Simulation summary

Calculations on Mn2FeIr2CoAlGa (P-4m2) (2 + 2 superlattice) with HISS yield a volume per atom of 13.8 Å³ per atom.
Calculations on KCaScCl6 (P-31c) with r2SCAN+rVV10 yield a volume per atom of 28.9 Å³ per atom.
Calculations on AgGaV2O7 (C2) with HSE06 yield a volume per atom of 12.7 Å³ per atom.
Calculations on a configurationally random alloy of Cu2Cd0.375Zn0.625GeS4 (Pmn21) with r2SCAN yield a volume per atom of 19.0 Å³ per atom.
Calculations on MgBeSi2As4 (I-4) (-3% biaxial strain in the (001) plane) with PBEsol yield a volume per atom of 20.5 Å³ per atom.
Calculations on Na5CuN2 (I4/mmm) (+0.5% uniaxial strain along [001]) with MACE-MPA-0 (machine-learned potential) yield a volume per atom of 23.6 Å³ per atom.
Calculations on Y6BiAs3P2 (C2/m) with r2SCAN+rVV10 yield a volume per atom of 24.9 Å³ per atom.
With r2SCAN+U+rVV10, we obtain for K2TlCrCl6 (P21/c) a volume per atom of 27.4 Å³ per atom.
With r2SCAN+SOC, we obtain for MgCdZn2S4 (Cm) a volume per atom of 21.7 Å³ per atom.
Calculations on Rb2AgRhH6 (P-3m1) with mBEEF yield a volume per atom of 16.9 Å³ per atom.
Calculations on AgAlS2 (R-3m) with r2SCAN yield a volume per atom of 19.7 Å³ per atom. Experiment gives AgAlS2 (P3m1) a volume of 18.14 Å³/atom (diffraction).
With r2SCAN, we obtain for Lu2Fe3Si5 (P4/mnc) a volume per atom of 13.9 Å³ per atom.
Calculations on SnTe2 (Pa-3) (started as Pbca) with rVV10 yield a volume per atom of 37.5 Å³ per atom.
Calculations on Ba4Mg3Ga (P4/mmm) with r2SCAN yield a volume per atom of 39.6 Å³ per atom.
With r2SCAN, we obtain for Mn3Pt (P-4m2) a volume per atom of 14.6 Å³ per atom. As measured, Mn3Pt (Pm-3m) has a volume of 14.08 Å³/atom (diffraction).
Calculations on LaMg2Au2Sn2 (R-3m) with r2SCAN yield a volume per atom of 22.9 Å³ per atom.